DFT results

r²SCAN run on RhCu8 (I4/mmm), Li substitutional on Cu (Li_Cu) (next to 10 Cu and 2 Rh), site fraction 1/24 finished: unit-cell parameter a = 7.629 Å, unit-cell parameter c = 3.635 Å, mean dopant-site bond length (CN = 12) = 2.558 Å, ΔV/V (per-atom volumes) = 0.020 %
PET-OMat-S (machine-learned potential) run on Ni2Co3In3 (P-62m) finished: volume = 15.4 Å³ per atom
r²SCAN+rVV10 run on barium hexaselenohypodiphosphate (Ba2P2Se6) (P2_1/c), at T = 300 K finished: heat-carrier mean free path (median) = 30 nm, median phonon group velocity (heat-carrying modes) = 1.6 km/s, τ_median of heat-conducting phonons = 16 ps
SOGGA run on CaSc2Ir3 (P4/mmm) finished: average DOS within approximately ±0.2 eV of the Fermi level = 0.385 states/eV per atom
r²SCAN run on Y2Ag2Ga3 (Cmcm) finished: mean imaginary dielectric constant ε₂ due to interband transitions at wavelengths of 800 to 2500 nm = 30
HSE06 run on Mg3Zn4O7 (R3m) finished: computed E_g (direct) = 2.993 eV
EV93 run on BaCa3O4 (P6_3/mmc) finished: average electron effective mass = 0.86 mₑ
r²SCAN run on NbNiAuZn (P4mm) finished: lightness (L*) = 78, a* value = 2, CIELAB b* = 10, C* (CIELAB color) = 11
r²SCAN run on Cs3WH7 (Fmm2) finished: nearest-neighbour bond length d(W–H) = 1.78 Å, nearest-neighbour bond length d(Cs–H) = 2.89 Å
r²SCAN+rVV10 with HSE06 band edges run on film of Pt(111) on InSe(0001) (P-6m2) (remark: this method failed a lab check: a barrier's change between two metals on one substrate) finished: Schottky barrier Φ_n = 0.145 eV, Schottky barrier Φ_p = 0.956 eV
LDA run on InGa3Sb2As2 (Pm) (remark: doubtful: it includes the strain energy of another functional's geometry) finished: formation energy per atom = -0.16 eV atom⁻¹
r²SCAN run on Sc2Hf2Zr5 (C2/m) finished: maximum ρλ over the transport axes = 17.3 ×10⁻¹⁶ Ω m²
r²SCAN run on Fr3K(SeO3)2 (P-3m1) finished: effective mass of electrons in the (001) plane = 3.2 mₑ, conduction-band effective mass along c = 2.8 mₑ
r²SCAN+rVV10 run on FrHTe (Amm2) finished: DOS effective mass m_d* of the conduction band = 2.7 mₑ, effective density of states in the conduction band at 300 K = 1.1e+20 cm^-3, gap to the next-higher conduction band = 2.15 eV, effective mass (holes) = 1.2 mₑ, m_h* (DOS) = 2.0 mₑ, effective valence band density of states (300 K) = 7e+19 cm^-3
r²SCAN+rVV10 run on LaAlSe3 (C2/m) finished: nearest-neighbour bond length d(Al–Se) = 2.35 Å, nearest-neighbour bond length d(La–Se) = 3.07 Å
r²SCAN run on Cu2Au3Ga (Cmmm) finished: interband contribution to ε_2 at 0.5 eV = 83, interband contribution to ε_2 at 0.75 eV = 31, interband contribution to ε_2 at 1 eV = 13, interband contribution to ε_2 at 1.25 eV = 7.2, interband contribution to ε_2 at 1.5 eV = 5.5, interband contribution to ε_2 at 2 eV = 5.0
r²SCAN with HSE06 band edges run on trigonal potassium hexafluorogermanate, S substitutional on F (S_F), at the allowed chemical potentials that minimize its formation energy (remark: further charges may be stable) finished: energy of defect formation with the Fermi level at the gap centre = 2.47 eV
r²SCAN run on ZrFe5O3 (P31m), at the lattice parameters of ZrTi5O3 finished: lowest optical phonon frequency at Γ (imaginary shown as negative) = 49.44 cm⁻¹
r²SCAN run on Ba7In2P2 (Cmmm) finished: density of states at the Fermi energy = 0.49 per eV per atom
r²SCAN run on CaAsO3 (P-1) finished: bulk modulus B = 58 GPa
r²SCAN run on CaMg3Ga2 (C2/m) finished: formation energy per atom = -0.28 eV atom⁻¹
r²SCAN run on TaW5 (C2/m) finished: C11 = 503 GPa, C12 = 192 GPa, C13 = 204 GPa, C22 = 517 GPa, C23 = 193 GPa, C33 = 502 GPa
r²SCAN run on Ca3AuAl3 (C2/m) finished: unscreened free-carrier plasma energy ħω_p = 3.29 eV, smallest eigenvalue of the unscreened plasma frequency tensor = 2.49 eV, energy of the lowest-lying plasmon = 11.84 eV, plasmonic quality factor −ε_1/ε_2 at 633 nm = 0.52, fraction of incident sunlight absorbed by an opaque specimen = 39 %, luminous transmittance of a 10 nm thick film = 35 %
r²SCAN run on Sr2RhIr (Amm2) finished: volume-normalised absorption cross-section of a small spherical particle in water over 400–700 nm = 13 μm²/μm³, volume-normalised absorption cross-section of a small spherical particle in water over 700–1350 nm = 7.3 μm²/μm³
HSE06 run on Cu2ZnSiTe2S2 (C2), Mg substitutional on Cu (Mg_Cu) finished: (0/+) defect level above the top of the valence band = 1.76 eV, (0/+) defect level below the bottom of the conduction band = 0.02 eV
r²SCAN + spin-orbit coupling run on TbCoSi3 (I4mm), n-type carriers (remark: The undoped crystal's own electrons and holes change the coefficient by 10 μV/K or more up to 10²¹ per cm³ at 300 K, up to 10²¹ at 600 K and up to 10²¹ at 900 K, and the second set's often at heavier doping and lower temperature too. Those values, of which some even have their sign reversed, hang on the overlap, and on giving electrons and holes the same relaxation time) finished: absolute Seebeck coefficient S(T = 300 K) at doping level N = 1e+18 cm⁻³ = 1 μV/K, absolute Seebeck coefficient S(T = 300 K) at doping level N = 1e+19 cm⁻³ = 1 μV/K, absolute Seebeck coefficient S(T = 300 K) at doping level N = 1e+20 cm⁻³ = 1 μV/K, absolute Seebeck coefficient S(T = 300 K) at doping level N = 1e+21 cm⁻³ = -1 μV/K
vdW-DF3-opt2 run on Ba9TeSe2 (C2/m) finished: volume = 52.1 Å³ per atom
r²SCAN run on Ba3Zn2Ga9 (Immm) finished: formation energy per atom = -0.35 eV atom⁻¹
r²SCAN run on LiMgPdF6 (P4_2nm) finished: average QTAIM charge of Li = 0.92 e, average QTAIM charge of Mg = 1.80 e, average QTAIM charge of Pd = 1.64 e, average QTAIM charge of F = -0.73 e
the learned potential PET-MAD, at its own relaxed structure and not DFT's run on zinc silicate (Zn2SiO4) (P2_1/c) finished: MLIP-relaxed volume = 12.24 Å³ per atom, MLIP formation energy (MLIP-relaxed structures) = -2.229 eV atom⁻¹, ΔE_MLIP vs. competing phases (all phases MLIP-relaxed) = 48 meV atom⁻¹; vs experimental value: Zn2SiO4 (R-3): volume 12.52 Å³/atom (diffraction), formation enthalpy -1636.7 kJ/mol (298 K)
r²SCAN+rVV10 run on film of BaMoO3(100) on Li3Sb(100), fit 2 (remark: this method failed a lab check: work of separation) finished: W_sep = 1.63 J/m2
r²SCAN+rVV10 run on Cs3NaU2Se6 (C2/m) finished: N_6d(E_F) of U in states/(eV·U atom) = 0.055, N_5f(E_F) of U in states/(eV·U atom) = 0.85, N_4p(E_F) of Se in states/(eV·Se atom) = 0.040